MnO (P6_3/mmc) by r²SCAN → maximum magnetic moment on an individual atom 4.17 μB, spontaneous magnetization 0.00 T, energy by which FM order is favored over the best competing order -133 meV per magnetic atom; vs measured: MnO (Fm-3m): ordered moment 4.79 μB (for Mn)
KFe2S2 (I4/mmm) by r²SCAN → maximum magnetic moment on an individual atom 2.97 μB, spontaneous magnetization 0.00 T
EuZnPF (P4/nmm) by r²SCAN → maximum magnetic moment on an individual atom 6.70 μB, spontaneous magnetization 0.00 T, energy by which FM order is favored over the best competing order -3 meV per magnetic atom
IrOF2 (C2/c) by r²SCAN (remark: the magnetic order is undecided) → maximum magnetic moment on an individual atom 0.07 μB, spontaneous magnetization 0.04 T, modulus of the electron spin polarization P(EF) 58 %, energy by which FM order is favored over the best competing order 2 meV per magnetic atom
V3Tc2F14 (P-1) by r²SCAN+U → maximum magnetic moment on an individual atom 2.06 μB, spontaneous magnetization 0.14 T, energy by which FM order is favored over the best competing order -63 meV per magnetic atom
EuZnAsF (P4/nmm) by r²SCAN → maximum magnetic moment on an individual atom 6.72 μB, spontaneous magnetization 0.00 T, energy by which FM order is favored over the best competing order -1 meV per magnetic atom
perovskite KCoF3 (Pm-3m) by r²SCAN → maximum magnetic moment on an individual atom 2.58 μB, spontaneous magnetization 0.00 T; vs measured: ordered moment 3.3 μB (perovskite, for Co)
BaFeS2 (C2/c) by r²SCAN+rVV10 → maximum magnetic moment on an individual atom 3.24 μB, spontaneous magnetization 0.00 T, energy by which FM order is favored over the best competing order -25.6 meV per magnetic atom
Rb2PdBr5 (P4/mmm) by HSEsol → maximum magnetic moment on an individual atom 0.35 μB, spontaneous magnetization 0.00 T
WMnB (P4/m) by r²SCAN → maximum magnetic moment on an individual atom 2.60 μB, spontaneous magnetization 0.00 T, modulus of the electron spin polarization P(EF) 0.0 %, energy by which FM order is favored over the best competing order -32 meV per magnetic atom
NaVI3 (R3c) by r²SCAN+U+rVV10 → maximum magnetic moment on an individual atom 2.71 μB, spontaneous magnetization 0.21 T, energy by which FM order is favored over the best competing order 1.5 meV per magnetic atom
triclinic CuWO4 (P-1) by r²SCAN+rVV10 → maximum magnetic moment on an individual atom 0.68 μB, spontaneous magnetization 0.00 T; vs measured: ordered moment 0.67 μB (triclinic cuproscheelite, for Cu)